First-principles data

monoclinic NaPr2(SO4)2F3 (space group #15)
functional: DFT-r2SCAN
elastic tensor component C46: -2.4 GPa

K2TaNbO6 (space group Cm), neutral K vacancy (site 1 of 2), 30-atom cell, from the pure elements
functional: r2SCAN+D3(BJ)
remark: doubtful: it includes the strain energy of another functional's geometry
defect formation energy: 5.31 eV

orthorhombic BaPb(SO4)2 (space group #26)
functional: DFT-r2SCAN
mean atoms-in-molecules (AIM) charge on Ba: 1.72 e
mean atoms-in-molecules (AIM) charge on Pb: 1.62 e
mean atoms-in-molecules (AIM) charge on S: 4.06 e
mean atoms-in-molecules (AIM) charge on O: -1.43 e

monoclinic bismuth sulfate (Bi2(SO4)3) (space group #15)
functional: DFT-r2SCAN
shortest S–O distance: 1.46 Å
shortest Bi–O distance: 2.29 Å

monoclinic Ba2NiMnClF7 (space group #11)
functional: r2SCAN+U
average volume per atom: 16.1 A^3/atom
experimental value: volume = 16.18 Å³/atom (diffraction)

LaZn2PN4 (space group I-42m)
functional: DFT-r2SCAN
∂Eg/∂p: 34.7 meV/GPa
calculated V(dE_g/dV): -5.42 eV
calculated derivative of the smallest direct gap with respect to ln V: -3.35 eV
bulk modulus: 156 GPa

trigonal strontium aluminosilicate (SrAl2Si2O8) (space group #165), n-type conduction
functional: HSE06 + SOC
S (900 K, doping 1e+18 cm⁻³): -543 uV/K
S (900 K, doping 1e+19 cm⁻³): -346 uV/K

monoclinic ordered In1.75Ga0.25O3 (space group #15), substitutional N on the O site, 8f (0.1, 0.13, 0.74)
functional: DFT-HSE06
charge-state transition level (3+/2+) referenced to the VBM: 1.25 eV
charge-state transition level (3+/2+) under the CBM: 1.41 eV
charge-state transition level (0/1-) referenced to the VBM: 1.81 eV
charge-state transition level (0/1-) under the CBM: 0.85 eV

tetragonal Ti2Ir2Cu2GaAl (space group #115), Mössbauer signal from 193Ir nuclei
functional: DFT-r2SCAN
Ir Mössbauer isomer shift with respect to iridium metal: 1.27 mm/s

rhombohedral YB (space group #166)
functional: DFT-r2SCAN
plasma frequency: 4.2 eV
⟨v_F²⟩^(1/2): 0.35 ×10⁶ m/s
spin-summed density of states at the Fermi energy: 0.95 per eV per atom
dimensionless electron–phonon coupling (EPC) strength λ: 0.65
transport EPC parameter: 0.76
energy below which phonons contribute 50% of the transport coupling constant λtr: 19 meV

tetragonal ZnBeSi2N4 (space group #82), substitutional O on the N site
functional: r2SCAN with HSE06 band edges
remark: further charges may be stable
charge-state transition level (1+/1-) referenced to the VBM: 4.70 eV
charge-state transition level (1+/1-) under the CBM: 0.09 eV

α-MoB-structured MoB(110) covered by Li(110)
functional: r2SCAN+rVV10
ideal work of separation: 2.49 J/m2
Wad (capped at 2γ_metal): 1.10 J/m2
contact angle (CA): 0 degrees
metal–substrate distance: 1.68 Å